Calculated properties

- TaNO (C2/m): WC V/N 13.4 Å^3/atom [experimental value: volume = 13.51 Å³/atom (diffraction)]
- cubic PbZrO3 (Pm-3m): r²SCAN ΔHf -2.65 eV per atom
- CeU4O10 (R-3m): r2SCAN+U V/N 13.7 Å^3/atom
- FeB-type thorium monosilicide: r2SCAN+rVV10 B0 101 GPa
- barium pentatitanate (P21/c, no. 14): r2SCANh magnetic moment per atom 0.00 μB per atom
- amorphous Zn56Si30Sn14 oxide: r2SCAN+rVV10 (remark: a learned potential made the glass; this method failed its lab check; its conductivities tend to be low) Allen-Feldman thermal conductivity at 600 K 0.782 W m⁻¹ K⁻¹
- HNa3O8S2 (P21/c, no. 14), (001) surface plane, terminated by O over Na (out of NaO), O (out of NaO) and SO, from the bulk band edges: HSE06 valence band maximum below the vacuum level 7.46 eV
- Ag3Al3Sr (P21/m, no. 11): r²SCAN reflectivity (450 nm) 65 %, reflectivity (550 nm) 64 %, reflectivity (633 nm) 65 %, reflectivity (650 nm) 65 %
- Zr5Si3(0001)/TlInSe2(100) junction: r2SCAN+rVV10 (remark: this method failed a lab check: work of separation) work per unit area to separate the interface into two free surfaces 2.03 J/m2
- KAg2SbS3 (P-1): PBE+D3 ΔHf -0.46 eV per atom
- Al3Ca2Pt4 (Cmce, no. 64): r²SCAN ΔHf -1.11 eV per atom
- AuCl4Rb5 (I4/mmm, no. 139): r2SCAN+rVV10 energy above the ground-state hull 33 meV per atom, cohesive energy per atom 3.17 eV per atom, theoretical density 3.53 g/cm³, formation energy E_f calculated with spin–orbit coupling (SOC) -1.830 eV per atom